Simulation summary

Cu3Al2InO6 (space group C2/m)
functional: DFT (PBEsol)
volume: 11 Å³/atom

strontium nitride fluoride (Sr2NF) (space group R-3m)
functional: r2SCAN+rVV10
calculated band gap: 1.9 eV

Zr5BBi3 (space group P63/mcm)
functional: a learned potential, quasi-harmonic to first order, on a structure that the potential relaxed and DFT didn't
thermal expansion along c at 300 K by a learned potential: 11.9 10⁻⁶/K

diplatinum silicide (Pt2Si) (space group I4/mmm), under biaxial strain of -0.5% in the (001) plane
functional: DFT-LDA
density of states within about 0.2 eV of the Fermi level: 0.239 states/eV per atom
mean Fermi velocity: 10.91 10⁵ m/s
energy relative to the unstrained cell: 0.886 meV/atom
mean in-plane stress, positive in tension: -1.908 GPa

ZnSc2Se4 spinel
functional: r2SCAN meta-GGA
net magnetic moment: 0.0 μB/atom

InGa2SbBi2 (space group P3m1), point defect Bi_In[0], 24-atom cell, μ_i = μ_i(pure element)
functional: r2SCAN meta-GGA
formation energy: 1.4 eV

Ag2NiO2 (space group C2/m)
functional: r2SCAN meta-GGA
density: 8.53 g/cm³
energy above competing phases: 34 meV/atom
cohesive energy: 3.82 eV/atom
states at Fermi level: 0.32 per eV per atom

thallium fluorosilicate (Tl2SiF6) (space group Fm-3m), fixed K2SiF6 cell
functional: DFT (PBE)
calculated smallest direct gap: 4.670 eV

Zr5Te4 (space group I4/m)
functional: DFT (PBE)
volume: 25 Å³/atom
expt.: volume = 24.74 Å³/atom (293 K, diffraction)

antifluorite dimagnesium plumbide
functional: DFT-LDA
density of states within about 0.4 eV of the Fermi level: 0.113 states/eV per atom

Nb3WNi4Si4 (space group Pm), under biaxial strain of -0.8% in the (001) plane
functional: DFT (PBEsol)
lattice constant a: 6.097 Å
lattice constant b: 3.601 Å
lattice constant c: 7.060 Å
density: 8.675 g/cm³
mean distance to the nearest neighbour: 2.379 Å
shortest distance from Nb to its first shell of neighbours: 2.608 Å

NaCuNiF6 (space group P42nm)
functional: r2SCAN+U
magnetisation: 0.00 T
lead of parallel spins over the best other order: -116 meV per magnetic atom